Simulation summary

r2SCAN+rVV10 gives Cu3Au-type CrPt3 a spin magnetic moment μ_S on the chromium atom of 3.04 μB and a spin magnetic moment μ_S on the platinum atom of 0.06 μB. When it is measured, the ordered moment is 2.88 μB (for Cr, polarized neutron diffraction) and the ordered moment is 0.27 μB (Cu3Au type, for Pt, ordered state).